Computed values

* KOsCl6 (R-3): r²SCAN+rVV10 absolute value of eQV_zz/h at the chlorine nucleus 36.7 MHz, position of the highest-frequency peak in the chlorine NQR spectrum 18.4 MHz
* monoclinic Cs2MgSiS4 (#5): HSE06 volume 32.6 Å³/atom
* monoclinic ordered AuSe0.5S0.5 (#8): r²SCAN+rVV10 and r²SCAN stiffness coefficient c44 18.6 GPa, stiffness coefficient c55 16.9 GPa, stiffness coefficient c66 4.7 GPa, stiffness coefficient c15 -11.4 GPa, stiffness coefficient c25 5.6 GPa, stiffness coefficient c35 -6.4 GPa
* rhombohedral GaBiO (#166): PBEsol volume 17.9 Å³/atom
* CoAl6Ge2 (P-62m): r²SCAN color coordinate L* 83, CIELAB a* (+ red, − green) 0.00, CIE b* -1, C* value in CIELAB color space 1
* orthorhombic Y5Al (#65): r²SCAN volume 29.5 Å³/atom
* tetragonal BaCo2GeP (#107): BLYP (remark: doubtful: it includes the strain energy of another functional's geometry) formation energy per atom -0.55 eV atom⁻¹
* trigonal CoGa2Se4 (#164): r²SCAN+rVV10 shear elastic modulus 21.6 GPa, Young's modulus E 55.3 GPa, lateral contraction ratio ν 0.28, volumetric mass density 5.52 g/cc, bulk modulus of elasticity 37.9 GPa, universal anisotropy index (5G_V/G_R + K_V/K_R − 6) 2.5
* MnRh6Pt (P4/mmm): r²SCAN (remark: metallic, and in good metals electrons carry most of the heat) Pugh's ductility index (B/G) 1.91, speed of sound (longitudinal) 5.71 km/s, transverse sound velocity 3.17 km/s, Debye sound velocity v_D 3.54 km/s, Debye temperature (Θ_D) 437 K, theoretical minimum κ_L 1.2 W/m-K
* trigonal MgCdSSe (#156): GW (G0W0@PBE) computed band-gap energy 2.89 eV
* tetragonal Ba2Pb4HfO8 (#139): PBEsol computed E_g^dir 0.983 eV
* rhombohedral ZnSe (#160), at a temperature of 300 K: r²SCAN lattice thermal conductivity (k_L) 15 W/m-K, lattice thermal conductivity without isotope scattering 16 W/m-K, lattice thermal conductivity at a grain size of 100 nm 6.9 W/m-K, phononic thermal diffusivity 8.7 mm²/s, isochoric heat capacity per unit volume 1.73 MJ/(m³ K), heat-capacity-weighted relative anharmonic linewidth (% of phonon frequency) 0.95 [experiment: ZnSe (F-43m): thermal conductivity = 0.19 W/(cm K), or 19 W/(m K) (298 K)]
* orthorhombic BaSm2Se4 (#62): r²SCAN+rVV10 average Bader volume of Ba 27.0 Å³, average Bader volume of Sm 18.7 Å³, average Bader volume of Se 36.0 Å³
* monoclinic C4H4Li2O6 (#9): r²SCAN+rVV10 and r²SCAN electron polaron coupling constant α 5.37, e⁻ polaron binding energy 433 meV, mean polar LO phonon energy 74 meV
* CuPd2F6 (P42/mnm): r²SCAN VB1–VB2 splitting in the spin channel of the VBM 0.37 eV
* orthorhombic CsKNiCl5 (#44): PBEsol average electron effective mass 1.64 m₀
* rhombohedral HfNi4Al3 (#166), substitutional Ge impurity at the Al site (8-fold site), substituted fraction x = 1/12: r²SCAN+SOC (remark: doubtful: it includes the strain energy of another functional's geometry) substitution energy 1.27 eV
* trigonal Pt5Cu4 (#164), double counting: fixed, bands: pbesol, kelvin: 600: PBEsol+DMFT at 600 K with a fixed double counting, paramagnetic computed paramagnetic-phase band gap from dynamical mean-field theory 0.0 eV, mass enhancement m*/m from DFT+DMFT 1.00, maximum persistent local moment μ_loc (one Cartesian component, paramagnetic DMFT) 0.00 μB
* orthorhombic MgSiO3 (#72), shear strain of +2.25% between the [001] and [010] directions: PET-OMat-S (machine-learned potential) (remark: without LO-TO splitting) highest phonon wavenumber at q = 0 (without LO–TO splitting) 1086 1/cm [experiment: unstrained MgSiO3 (R-3): highest zone-centre phonon = 802 cm⁻¹ (powder, 293 K, Raman spectroscopy)]
* monoclinic ZrTa5Ru6 (#10), (001) surface plane, d_slab = 13.6 Å: HSE06 density of electronic states g(E) within roughly 0.2 eV on either side of the Fermi level 0.482 states/eV per atom
* Zr3NbGa2C2 (P-3m1), P-3m1 order with 0% unlike pairs: PBEsol formation energy per atom -0.75 eV atom⁻¹
* cubic CeO2: r²SCAN0 ν_TO(Γ) 272 1/cm [experiment: zone-centre TO phonon = 274 cm⁻¹ (F1u mode)]
* orthorhombic La2SnO5 (#55): r²SCAN formation energy per atom -3.00 eV atom⁻¹
* BiSe2 (C2/m): r²SCAN+SOC (remark: The undoped crystal's own electrons and holes change the coefficient by 10 μV/K or more up to 10¹⁹ per cm³ at 600 K and up to 10²⁰ at 900 K, and the second set's often at heavier doping and lower temperature too. Those values, of which some even have their sign reversed, hang on the gap, and on giving electrons and holes the same relaxation time. r2SCAN usually makes a gap too narrow. HSE06 gives these bands a gap of 0.45 eV) relaxation-time-normalized electrical conductivity of the undoped crystal along its most conductive axis at 300 K 0.010 ×10¹⁸ per Ω m s, relaxation-time-normalized electrical conductivity of the undoped crystal along its most conductive axis at 600 K 0.49 ×10¹⁸ per Ω m s, relaxation-time-normalized electrical conductivity of the undoped crystal along its most conductive axis at 900 K 2.1 ×10¹⁸ per Ω m s, σ_2/τ (undoped, 300 K) 0.0062 ×10¹⁸ per Ω m s, σ_2/τ (undoped, 600 K) 0.35 ×10¹⁸ per Ω m s, σ_2/τ (undoped, 900 K) 1.7 ×10¹⁸ per Ω m s